Calculated properties

Cs<sub>2</sub>F<sub>5</sub>MoO (No. 107) / PET-OMat-S+D3(BJ) (machine-learned potential) / mean atomic volume 21.7 A^3/atom
Ba3Mg2PuO9 (P-3m1) / r²SCAN / n(O 2p) per atom summed over filled states 5.0 / O 2p-band center vs. E<sub>F</sub> (occupied states) -2.45 eV
AgCa<sub>2</sub>LaSe<sub>4</sub> (No. 10) / HSE06 + spin-orbit coupling / intrinsic electron or hole concentration at 900 K 3.2e+15 cm⁻³
HfMn<sub>8</sub>Ta<sub>3</sub> (No. 156) / r²SCAN / V<sub>zz</sub>(Hf) -7.65 ×10²¹ V/m² / η of the EFG at Hf 0.81 / absolute value of the nuclear quadrupole coupling constant of hafnium 623 MHz / highest-frequency Hf NQR line 124 MHz
La<sub>3</sub>Pt<sub>2</sub>Rh<sub>7</sub> (No. 166) / r²SCAN / L* 82 / a* value 2 / CIELAB b* 3 / C* value in CIELAB color space 4
CoMn<sub>3</sub> (No. 2) / r²SCAN / largest magnetic moment from the spin density integrated over an atomic sphere 3.60 μB
BaBiO(AsO4) (P-1) / r²SCAN / maximum phonon frequency 871 1/cm / highest Γ-point LO phonon wavenumber 871 1/cm / average phonon wavenumber 324 1/cm / Debye temperature θ<sub>D</sub> from the average phonon frequency 621 K / maximum phonon gap 138 1/cm / zero-point energy (ZPE) 60.2 meV atom⁻¹
cubic Si(110) on top of cubic SiGe(110) / r²SCAN+rVV10 (remark: not checked against measurements) / valence band offset (Si relative to SiGe) -0.42 eV / conduction band offset (Si relative to SiGe) -0.36 eV [expt.: the interface of Si with Si0.5Ge0.5: valence band offset = 360 meV (Si0.5Ge0.5's edge is the higher, film, strained, on unstrained Si (y = 0), error 60 meV, in situ x-ray photoemission), conduction band offset = 60 meV (in size, film, 298 K, superlattice layers thicker than critical thickness, approximate, I-V transport)]
wurtz-stannite AgCd<sub>2</sub>GaS<sub>4</sub>, hole carriers / r²SCAN + spin-orbit coupling / Seebeck coefficient at 600 K and a carrier concentration of 1e+18 cm⁻³ 667 μV/K / Seebeck coefficient at 600 K and a carrier concentration of 1e+19 cm⁻³ 470 μV/K / Seebeck coefficient at 600 K and a carrier concentration of 1e+20 cm⁻³ 279 μV/K / Seebeck coefficient at 600 K and a carrier concentration of 1e+21 cm⁻³ 122 μV/K
LuO<sub>6</sub>V<sub>2</sub>(001) (No. 2), top layer O, then O and V / r²SCAN+U / depth of empty surface states below the conduction band minimum 0.15 eV / direction-averaged surface stress (tensile positive) 2.2 N/m
CaCr<sub>2</sub>O<sub>4</sub> (calcium chromite) (No. 63) / r²SCAN+U / ΔH<sub>f</sub> -2.66 eV/atom [expt.: CaCr2O4 (Pnma): formation enthalpy = -1830 kJ/mol (298 K, thermochemical tables)]
Mo<sub>3</sub>S<sub>4</sub>Te<sub>4</sub>W (No. 187) / r²SCAN+rVV10 / ΔH<sub>f</sub> -0.54 eV/atom